DFT results

In experiments on GdRh2 (Fd-3m), the formation enthalpy is -196 kJ/mol, or -0.678 eV per atom (by direct synthesis calorimetry). At the rev-vdW-DF2 level, cubic Laves phase GdRh2 shows a formation energy of -0.73 eV/atom.
At the PET-OMat-S (machine-learned potential) level, Ni4BPb (P4/mmm, no. 123) shows a formation energy of 0.02 eV/atom.
At the HSE level, Ac4N2O3 (C2/m) shows a formation energy of -2.29 eV/atom.
At the DFT-LDA level, Cd4Sn3S7 (Imm2, no. 44) shows a formation energy of -0.54 eV/atom.